Simulation summary

the Ag-Al compound AgAl (space group I4₁/amd, No. 141) was studied in DFT (PBEsol), where its lowest q = 0 optical phonon frequency ν_opt (minus sign if imaginary) equals 103.9 cm⁻¹, its mean linear thermal expansivity at 300 K equals 20.50 ppm/K, its in-plane (⊥ c) coefficient of linear thermal expansion at 300 K equals 17.68 ppm/K, its linear thermal expansivity along c at 300 K equals 26.14 ppm/K, its Gruneisen gamma at 300 K equals 2.576 and its constant-pressure heat capacity at 300 K equals 50.16 J/(mol K). Nb2TiC3 (space group Immm) was studied in DFT (PBEsol), where its lowest q = 0 optical phonon frequency ν_opt (minus sign if imaginary) equals 192.4 cm⁻¹, its mean linear thermal expansivity at 300 K equals 5.420 ppm/K, its Gruneisen gamma at 300 K equals 1.745, its constant-pressure heat capacity at 300 K equals 109.86 J/(mol K) and its absolute entropy at 298.15 K equals 95.64 J/(mol K). CaAl2Si2-type BaCd2As2 (space group P-3m1) was studied in PET-OMAD-S (machine-learned potential), where its lowest q = 0 optical phonon frequency ν_opt (minus sign if imaginary) equals 56.10 cm⁻¹, its mean linear thermal expansivity at 300 K equals 17.89 ppm/K, its in-plane (⊥ c) coefficient of linear thermal expansion at 300 K equals 13.00 ppm/K, its linear thermal expansivity along c at 300 K equals 27.66 ppm/K, its Gruneisen gamma at 300 K equals 1.674 and its constant-pressure heat capacity at 300 K equals 124.75 J/(mol K). hcp Re was studied in DFT (PBEsol), where its lowest q = 0 optical phonon frequency ν_opt (minus sign if imaginary) equals 85.56 cm⁻¹, its mean linear thermal expansivity at 300 K equals 5.505 ppm/K, its in-plane (⊥ c) coefficient of linear thermal expansion at 300 K equals 6.009 ppm/K, its linear thermal expansivity along c at 300 K equals 4.497 ppm/K, its Gruneisen gamma at 300 K equals 2.374 and its constant-pressure heat capacity at 300 K equals 24.82 J/(mol K). As measured, it has a linear thermal expansion coefficient of 6.7 10⁻⁶/K (hcp), a linear thermal expansion coefficient of 6.7 10⁻⁶/K (hcp (A3), in the basal plane, 293 to 773 K), a linear thermal expansion coefficient of 6.25 10⁻⁶/K (along c, 293 to 1200 K), a Grüneisen parameter of 2.44 and a heat capacity of 6.14 cal/(mol K) (hcp). Within PET-OMAD-S (machine-learned potential), Heusler ZrCu2Al (space group Fm-3m) is found to have a lowest q = 0 optical phonon frequency ν_opt (minus sign if imaginary) of 128.6 cm⁻¹, a mean linear thermal expansivity at 300 K of 13.05 ppm/K, a Gruneisen gamma at 300 K of 1.879, a constant-pressure heat capacity at 300 K of 95.76 J/(mol K) and an absolute entropy at 298.15 K of 136.04 J/(mol K). the calcium gallium tin hydride CaGaSnH (space group P3m1, No. 156) was studied in PET-OMAD-S (machine-learned potential), where its lowest q = 0 optical phonon frequency ν_opt (minus sign if imaginary) equals 133.9 cm⁻¹, its mean linear thermal expansivity at 300 K equals 16.70 ppm/K, its in-plane (⊥ c) coefficient of linear thermal expansion at 300 K equals 17.52 ppm/K, its linear thermal expansivity along c at 300 K equals 15.04 ppm/K, its Gruneisen gamma at 300 K equals 1.214 and its constant-pressure heat capacity at 300 K equals 83.08 J/(mol K). RbLiS (space group P4/nmm) was studied in PET-OMAD-S (machine-learned potential), where its lowest q = 0 optical phonon frequency ν_opt (minus sign if imaginary) equals 74.81 cm⁻¹, its mean linear thermal expansivity at 300 K equals 29.11 ppm/K, its in-plane (⊥ c) coefficient of linear thermal expansion at 300 K equals 35.11 ppm/K, its linear thermal expansivity along c at 300 K equals 17.12 ppm/K, its Gruneisen gamma at 300 K equals 1.370 and its constant-pressure heat capacity at 300 K equals 71.10 J/(mol K). Within PET-OMAD-S (machine-learned potential), cubic Laves phase Al₂La (space group Fd-3m, No. 227) is found to have a lowest q = 0 optical phonon frequency ν_opt (minus sign if imaginary) of 83.21 cm⁻¹, a mean linear thermal expansivity at 300 K of 12.28 ppm/K, a Gruneisen gamma at 300 K of 1.245, a constant-pressure heat capacity at 300 K of 71.85 J/(mol K) and an absolute entropy at 298.15 K of 105.09 J/(mol K). Measurements on Al2La (Fd-3m) find a heat capacity of 73.71 J/(mol K) (298 K) and a standard entropy of 23.6 cal/(mol K) (298 K). B19 IrW (space group Pmma, No. 51) was studied in PET-OMAD-S (machine-learned potential), where its lowest q = 0 optical phonon frequency ν_opt (minus sign if imaginary) equals 84.39 cm⁻¹, its mean linear thermal expansivity at 300 K equals 5.679 ppm/K, its Gruneisen gamma at 300 K equals 2.106, its constant-pressure heat capacity at 300 K equals 48.32 J/(mol K) and its absolute entropy at 298.15 K equals 70.14 J/(mol K). Within DFT (PBEsol), hcp Y is found to have a lowest q = 0 optical phonon frequency ν_opt (minus sign if imaginary) of 89.57 cm⁻¹, a mean linear thermal expansivity at 300 K of 7.252 ppm/K, a Gruneisen gamma at 300 K of 0.675, a constant-pressure heat capacity at 300 K of 25.75 J/(mol K) and an absolute entropy at 298.15 K of 44.47 J/(mol K). In the lab, it shows a linear thermal expansion coefficient of 10.6 10⁻⁶/K (polycrystal, 295 K, CRC Handbook value), a Grüneisen parameter of 1, a heat capacity of 27.5 J/(mol K) (273 to 373 K, mean over 0-100 C) and a standard entropy of 44 J/(mol K) (298 K). Within PET-OMAD-S (machine-learned potential), the lithium silver germanide Li₂AgGe (space group F-43m, No. 216) is found to have a lowest q = 0 optical phonon frequency ν_opt (minus sign if imaginary) of 141.2 cm⁻¹, a mean linear thermal expansivity at 300 K of 23.67 ppm/K, a Gruneisen gamma at 300 K of 1.635, a constant-pressure heat capacity at 300 K of 92.80 J/(mol K) and an absolute entropy at 298.15 K of 120.84 J/(mol K). defect chalcopyrite ZnGa2Te4 (space group I-4) was studied in PET-OMAD-S (machine-learned potential), where its lowest q = 0 optical phonon frequency ν_opt (minus sign if imaginary) equals 57.90 cm⁻¹, its mean linear thermal expansivity at 300 K equals 10.24 ppm/K, its Gruneisen gamma at 300 K equals 0.745, its constant-pressure heat capacity at 300 K equals 169.54 J/(mol K) and its absolute entropy at 298.15 K equals 296.94 J/(mol K). As measured, ZnGa2Te4 (phase not stated) has a heat capacity of 174.8 J/(mol K) (300 K, smoothed values). CdI2-type PdTe₂ (at 1 GPa) was studied in DFT (PBEsol), where its lowest q = 0 optical phonon frequency ν_opt (minus sign if imaginary) equals 82.37 cm⁻¹, its mean linear thermal expansivity at 300 K equals 11.34 ppm/K, its Gruneisen gamma at 300 K equals 1.466, its constant-pressure heat capacity at 300 K equals 74.58 J/(mol K) and its absolute entropy at 298.15 K equals 123.51 J/(mol K). In the lab, PdTe2 (Cd(OH)2 (C6) type, P-3m1) at ambient pressure shows a linear thermal expansion coefficient of 12 10⁻⁶/K (along a, 293 to 847 K, high-temperature X-ray diffraction). In the lab, PdTe2 (P-3m1) at ambient pressure shows a heat capacity of 18.31 cal/(mol K) (298 K) and a standard entropy of 30.25 cal/(mol K) (298 K). the Ti-Al-Ru compound TiAlRu₂ (space group P4/mmm, No. 123) was studied in DFT (PBEsol), where its lowest q = 0 optical phonon frequency ν_opt (minus sign if imaginary) equals 159.6 cm⁻¹, its mean linear thermal expansivity at 300 K equals 7.143 ppm/K, its in-plane (⊥ c) coefficient of linear thermal expansion at 300 K equals 7.006 ppm/K, its linear thermal expansivity along c at 300 K equals 7.417 ppm/K, its Gruneisen gamma at 300 K equals 1.754 and its constant-pressure heat capacity at 300 K equals 92.56 J/(mol K). AlB2-type ScB₂ was studied in DFT (PBEsol), where its lowest q = 0 optical phonon frequency ν_opt (minus sign if imaginary) equals 427.5 cm⁻¹, its mean linear thermal expansivity at 300 K equals 5.654 ppm/K, its in-plane (⊥ c) coefficient of linear thermal expansion at 300 K equals 4.320 ppm/K, its linear thermal expansivity along c at 300 K equals 8.322 ppm/K, its Gruneisen gamma at 300 K equals 1.240 and its constant-pressure heat capacity at 300 K equals 48.87 J/(mol K). As measured, it has a linear thermal expansion coefficient of 7.1 10⁻⁶/K (293 to 873 K, average over directions) and a linear thermal expansion coefficient of 7.6 10⁻⁶/K (AlB2 type, along c, 293 to 873 K, X-ray diffraction). Within DFT (PBEsol), InGa2AlAs4 (space group P-42m) is found to have a lowest q = 0 optical phonon frequency ν_opt (minus sign if imaginary) of 57.60 cm⁻¹, a mean linear thermal expansivity at 300 K of 5.026 ppm/K, a Gruneisen gamma at 300 K of 0.622, a constant-pressure heat capacity at 300 K of 185.52 J/(mol K) and an absolute entropy at 298.15 K of 268.24 J/(mol K). Within DFT (PBEsol), the cesium lutetium sulfide CsLuS₂ (space group R-3m, No. 166) is found to have a lowest q = 0 optical phonon frequency ν_opt (minus sign if imaginary) of 57.08 cm⁻¹, a mean linear thermal expansivity at 300 K of 14.15 ppm/K, an in-plane (⊥ c) coefficient of linear thermal expansion at 300 K of 13.46 ppm/K, a linear thermal expansivity along c at 300 K of 15.53 ppm/K, a Gruneisen gamma at 300 K of 1.379 and a constant-pressure heat capacity at 300 K of 96.08 J/(mol K). Within PET-OMAD-S (machine-learned potential), ordered Mg₀.₅Cd₀.₅Te (space group P3m1, No. 156) is found to have a lowest q = 0 optical phonon frequency ν_opt (minus sign if imaginary) of 30.49 cm⁻¹, a mean linear thermal expansivity at 300 K of 5.317 ppm/K, an in-plane (⊥ c) coefficient of linear thermal expansion at 300 K of 5.197 ppm/K, a linear thermal expansivity along c at 300 K of 5.558 ppm/K, a Gruneisen gamma at 300 K of 0.506 and a constant-pressure heat capacity at 300 K of 47.98 J/(mol K). Within PET-OMAD-S (machine-learned potential), GaBaGeH (space group P3m1, No. 156) is found to have a lowest q = 0 optical phonon frequency ν_opt (minus sign if imaginary) of 97.20 cm⁻¹, a mean linear thermal expansivity at 300 K of 19.81 ppm/K, an in-plane (⊥ c) coefficient of linear thermal expansion at 300 K of 8.141 ppm/K, a linear thermal expansivity along c at 300 K of 43.15 ppm/K, a Gruneisen gamma at 300 K of 1.646 and a constant-pressure heat capacity at 300 K of 80.52 J/(mol K). wurtzite InN was studied in PET-OMAD-S (machine-learned potential), where its lowest q = 0 optical phonon frequency ν_opt (minus sign if imaginary) equals 78.02 cm⁻¹, its mean linear thermal expansivity at 300 K equals 5.154 ppm/K, its in-plane (⊥ c) coefficient of linear thermal expansion at 300 K equals 4.044 ppm/K, its linear thermal expansivity along c at 300 K equals 7.374 ppm/K, its Gruneisen gamma at 300 K equals 0.948 and its constant-pressure heat capacity at 300 K equals 39.58 J/(mol K). In the lab, it shows a linear thermal expansion coefficient of 3.8 10⁻⁶/K (wurtzite, 298 K), a linear thermal expansion coefficient of 3.83 10⁻⁶/K (in the basal plane, 300 K, handbook value), a linear thermal expansion coefficient of 2.9 10⁻⁶/K (along c, 295 K) and a heat capacity of 41.22 J/(mol K) (wurtzite). Within PET-OMAD-S (machine-learned potential), FeB-type LaSi is found to have a lowest q = 0 optical phonon frequency ν_opt (minus sign if imaginary) of 81.51 cm⁻¹, a mean linear thermal expansivity at 300 K of 12.61 ppm/K, a Gruneisen gamma at 300 K of 1.574, a constant-pressure heat capacity at 300 K of 47.90 J/(mol K) and an absolute entropy at 298.15 K of 70.60 J/(mol K). As measured, it has a linear thermal expansion coefficient of 8.3 10⁻⁶/K (293 to 793 K). the Hf-Pd-Pb compound HfPdPb (space group F-43m, No. 216) was studied in DFT (PBEsol), where its lowest q = 0 optical phonon frequency ν_opt (minus sign if imaginary) equals 127.7 cm⁻¹, its mean linear thermal expansivity at 300 K equals 8.504 ppm/K, its Gruneisen gamma at 300 K equals 1.730, its constant-pressure heat capacity at 300 K equals 73.35 J/(mol K), its absolute entropy at 298.15 K equals 119.64 J/(mol K) and its Δn (ne − no) equals 0.000. L12 LuPd₃ was studied in DFT (PBEsol), where its lowest q = 0 optical phonon frequency ν_opt (minus sign if imaginary) equals 116.5 cm⁻¹, its mean linear thermal expansivity at 300 K equals 11.37 ppm/K, its Gruneisen gamma at 300 K equals 2.146, its constant-pressure heat capacity at 300 K equals 100.12 J/(mol K) and its absolute entropy at 298.15 K equals 155.04 J/(mol K). the La-Mg compound LaMg₂ (space group Fd-3m, No. 227) was studied in DFT (PBEsol), where its lowest q = 0 optical phonon frequency ν_opt (minus sign if imaginary) equals 60.23 cm⁻¹, its mean linear thermal expansivity at 300 K equals 16.68 ppm/K, its Gruneisen gamma at 300 K equals 1.287, its constant-pressure heat capacity at 300 K equals 74.79 J/(mol K) and its absolute entropy at 298.15 K equals 117.00 J/(mol K).